First-principles data

HSE06 gives Fe6GeGa (space group P-6m2, #187) a total magnetic moment per atom of 2.2 μB/atom.

r2SCAN+U+rVV10 predicts that MoOCl3 (space group P-421m, #113) (remark: the magnetic order is undecided) has a total magnetic moment per atom of 0.0 μB/atom.

r2SCAN predicts that Ac3GaSi3 (space group Imm2, #44) has a total magnetic moment per atom of 0.1 μB/atom.

r2SCAN gives TiFe3Rh4 (space group P4/mmm, #123) a total magnetic moment per atom of 1.6 μB/atom.

r2SCAN predicts that Sc2Zr5O13 (space group R3, #146) has a total magnetic moment per atom of 0.0 μB/atom.

r2SCAN predicts that ZrVSi (space group I4/mmm) has a total magnetic moment per atom of 0.0 μB/atom.

TASK gives LaCoNb2O7Br (space group P4/mmm) (+1.5% biaxial strain in the (001) plane, other dimensions held) a total magnetic moment per atom of 0.2 μB/atom.

r2SCAN predicts that GdPt2 (space group Fd-3m, #227) has a total magnetic moment per atom of 2.4 μB/atom. As measured, GdPt2 (Fd-3m) has a net moment of 2.33 μB/atom (roughly, by magnetic measurements).

r2SCAN+SOC predicts that GdC2 (space group C2/c, #15) has a total magnetic moment per atom of 2.3 μB/atom.

r2SCAN predicts that La8Ge5Se (space group I-4, #82) (remark: the magnetic order is undecided) has a total magnetic moment per atom of 0.1 μB/atom.

r2SCAN gives LuNi2Cu2Al (space group Cmmm, #65) a total magnetic moment per atom of 0.0 μB/atom.

r2SCAN gives HgIn4P4S (space group R3m, #160) a total magnetic moment per atom of 0.0 μB/atom.

r2SCAN+rVV10 gives Rb2MgPa2Te6 (space group C2/m, #12) a total magnetic moment per atom of 0.0 μB/atom.

LDA gives NpNi2Ge2 (space group P4/mmm, #123) (+1.5% uniaxial strain along [001], other dimensions held) a total magnetic moment per atom of 0.0 μB/atom.

r2SCAN gives NaLi2CeSb2 (space group P-3m1, #164) a total magnetic moment per atom of 0.0 μB/atom.

HSEsol predicts that the (010) face of Mn2HfWO8 (space group Cmmm, #65) (10.5 Å film) (remark: not the ground state) has a total magnetic moment per atom of 0.7 μB/atom.